Computed values

* zinc-blende BP (F4̄3m), +0.75% uniaxial strain along [111]: MACE-MPA-0 (machine-learned potential) volume 12 Å³ per atom; vs lab value: unstrained BP (F-43m): volume = 11.68 Å³/atom (diffraction)
* PbFCl-type CaBrF (P4/nmm): rev-vdW-DF2 volume 20 Å³ per atom
* cubic Laves phase GdMg₂: r²SCAN volume 27 Å³ per atom; vs lab value: volume = 26.04 Å³/atom (diffraction)
* Ti₂OTe₂ (I4/mmm): DFT-LDA volume 21 Å³ per atom
* ordered LiI₀.₁₂₅Cl₀.₈₇₅ (Fm3̄m): GGA-PBEsol volume 18 Å³ per atom
* chalcopyrite AgGaTe₂: GGA-PBEsol volume 30 Å³ per atom; vs lab value: volume = 29.51 Å³/atom (diffraction)
* Tl2MgNiF6 (P4/mmm): r2SCAN+U volume 14 Å³ per atom
* La₂CeAu₃Te₃ (P6̄2m): GGA-PBE volume 29 Å³ per atom
* Rb₂NaGaAs₂ (Ibam): HSEsol volume 29 Å³ per atom
* AlB2-type NbB₂ (P6/mmm): PET-OMAD-S (machine-learned potential) volume 9 Å³ per atom
* NaMg₂Pd₂Pt (Cmmm): r²SCAN volume 19 Å³ per atom
* Na₂Nb₄O₁₁ (P1): r2SCANh volume 12 Å³ per atom; vs lab value: Na2Nb4O11 (C2/c): volume = 12.01 Å³/atom (diffraction)
* TiNb₄Sb₄ (I4/m): DFT-LDA volume 20 Å³ per atom
* half-Heusler ErPdBi: GGA-PBE volume 25 Å³ per atom
* LiAgTe (F4̄3m): r2SCAN+rVV10 volume 24 Å³ per atom
* Mn3TiO6 (R3): GGA-PBE volume 10 Å³ per atom